First-principles data

Compound, Space group, Case, Theory, Result, experimental value
TlYSe2, I4/mcm, -, r2SCAN meta-GGA, volume 30.1 Å³ per atom, -
OZn, -, "biaxial ε∥ = -0.5%, (0001) plane", DFT (PBEsol), volume 11.7 Å³ per atom, "unstrained OZn (P63mc): volume 11.90 Å³/atom (298 K, diffraction)"
ZrWSe2Te2, P3m1, -, PBE+D3(BJ), volume 23.9 Å³ per atom, -
InTh2, I4/mcm, -, SevenNet-l3i5 (machine-learned potential), lowest optical phonon at the zone centre (negative if imaginary) 38.02 cm⁻¹, -
GeO2, C2221, "biaxial ε∥ = +2%, (001) plane", PET-MAD-S 1.6 (machine-learned potential), "energy relative to the unstrained cell 2.668 meV/atom; mean in-plane stress, positive in tension 1.333 GPa", -
Al2GaN4Sc, P-42m, -, DFT-LDA, theoretical smallest direct gap 3.388 eV, -
CoNb5Rh2, P-4m2, -, DFT (PBE), formation energy -0.20 eV per atom, -
Y2CoCH2, Immm, -, "PET-OMat, quasi-harmonic to first order (on a structure that the potential relaxed and DFT didn't)", mean linear thermal expansion at 300 K by a learned potential 10.3 10⁻⁶/K; mean Grüneisen parameter at 300 K by a learned potential 1.54; thermal expansion along a at 300 K by a learned potential 6.6 10⁻⁶/K; thermal expansion along b at 300 K by a learned potential 17.0 10⁻⁶/K; thermal expansion along c at 300 K by a learned potential 7.2 10⁻⁶/K, -